First-principles data

formula; symmetry; system; theory; remark; result; observed
SrMg2AsP; Cmme; 2 + 2 superlattice; PET-MAD-S 1.6 (machine-learned potential); -; volume 23.5 Å³ per atom; -
Ce; Cmcm, #63; -; DFT (r2SCAN); -; "shear modulus 36.6 GPa; Young's modulus 86.6 GPa; Poisson ratio 0.18; density 9.17 g/cm³; hydrostatic bulk modulus 43.9 GPa; universal anisotropy index 0.39"; "Ce (Fm-3m): Young's modulus = 33.6 GPa (CRC handbook value); Ce (fcc, Fm-3m): shear modulus = 12 GPa, density = 6.78 g/cm³ (298 K); Ce (γ, Fm-3m): Poisson's ratio = 0.25; Ce (γ, fcc, Fm-3m): bulk modulus = 21.5 GPa (300 K)"
LiSr2Nb3O10; C2, #5; -; DFT (r2SCAN); -; volume 13.4 Å³ per atom; -
Tl3Ni2CoF9; P-3m1, #164; -; r2SCAN+U shifted to the HSE06 gap; -; "onset of direct absorption at 1 per μm 4.74 eV; computed onset above band gap 0.21 eV; onset of direct absorption at 10 per μm 4.95 eV; direct absorption at 589 nm 0.00 per μm; efficiency of an ideal solar cell 0.5 μm thick by direct absorption 0.0 %"; -
rhombohedral SrNiF6(11-20) with a rutile RuO2(110) overlayer; -; -; r2SCAN+rVV10; this method failed a lab check: work of separation; work of separation 0.72 J/m²; -
matlockite-type CaHCl; -; -; DFT (r2SCAN); -; "mean phonon frequency (Ca) 178 cm-1; mean phonon frequency (H) 944 cm-1; mean phonon frequency (Cl) 161 cm-1"; -
VNi6Cu; P-6m2, #187; -; r2SCAN + SOC; -; orbital moments (spins along [120], V) -0.006 μB; -
CaAgZn; Imm2, #44; -; DFT (r2SCAN); -; "absorption of a small sphere in water (400 to 700 nm) 25 μm²/μm³; absorption of a small sphere in water (700 to 1350 nm) 4.6 μm²/μm³"; -